Computed values

Within DFT (LDA), Y3ScO (space group Pm-3m, cubic) is found to have a formation energy of -1.31 eV/atom.

Within DFT (r2SCAN), Sr2IrZn6 (space group P-3m1) is found to have a formation energy of -0.25 eV/atom.

Within DFT (r2SCAN), Sr2AgAuCo2Si4 (space group C222) is found to have a formation energy of -0.35 eV/atom.

Ba3MnPaS6 (space group R-3c, rhombohedral) was studied in r2SCAN+rVV10, where its formation energy equals -2.13 eV/atom.

Heusler Co2MnGe was studied in vdW-DF-cx, where its formation energy equals -0.26 eV/atom. Measurements on it find a formation enthalpy of -127 kJ/mol (at 298 K, by direct synthesis calorimetry).

Nb8Mn (space group I4/mmm, tetragonal) was studied in DFT (r2SCAN), where its formation energy equals 0.02 eV/atom.

NiBi4 (space group P4/nbm, tetragonal) was studied in r2SCAN+rVV10, where its formation energy equals 0.10 eV/atom.

FrKAlAgCl6 (space group F-43m, cubic) was studied in DFT (PBEsol), where its formation energy equals -1.53 eV/atom.

Within DFT (r2SCAN), Pt11Ge6 (space group Amm2, orthorhombic) is found to have a formation energy of -0.38 eV/atom.

Cs3Ge2BO7 (space group C2/c, monoclinic) was studied in DFT (r2SCAN), where its formation energy equals -2.09 eV/atom.

Within r2SCAN+rVV10, RbMgSnTe3 (space group P21/m) is found to have a formation energy of -0.76 eV/atom.

Sr3LaCu4O8 (space group Pmc21, orthorhombic) was studied in r2SCAN+U, where its formation energy equals -2.12 eV/atom.

Within DFT (PBEsol), CsCl-type ScCo is found to have a formation energy of -0.37 eV/atom.

Ag2ZnSiO4 (space group I-4, tetragonal) was studied in DFT (PBEsol), where its formation energy equals -1.42 eV/atom.

Zr2VS4Se2 (space group Cm, monoclinic) was studied in r2SCAN+D3(BJ), where its formation energy equals -1.46 eV/atom.

NaErTi2O6 (space group Pmc21, orthorhombic) was studied in DFT (r2SCAN), where its formation energy equals -3.37 eV/atom.

Within r2SCAN+rVV10, Li2SiO3 (space group Cmc21, orthorhombic) is found to have a formation energy of -2.77 eV/atom. As measured, it has a formation enthalpy of -1648.1 kJ/mol (298 K).

Pt3RhTe8 (space group C2/m, monoclinic) was studied in r2SCAN+rVV10, where its formation energy equals -0.45 eV/atom.

Within r2SCAN+rVV10, C6H4BrNO2Pb (space group C2/c, monoclinic) is found to have a formation energy of -0.39 eV/atom.

PdSe6Br2 (space group P-1) was studied in r2SCAN+rVV10, where its formation energy equals -0.17 eV/atom.

RhAgCuAl5 (space group P3m1, trigonal) was studied in MACE-MPA-0 (machine-learned potential), where its formation energy equals -0.31 eV/atom.

Sc5Co4Pd (space group P4/mmm, tetragonal) was studied in DFT (r2SCAN), where its formation energy equals -0.43 eV/atom.

Within r2SCANh, Bi2Ti2O7 (space group Cc, monoclinic) is found to have a formation energy of -2.42 eV/atom.

Within DFT (r2SCAN), a random substitutional alloy of ZnGe0.357Si0.643As2 (space group I-42d, tetragonal) is found to have a formation energy of -0.26 eV/atom.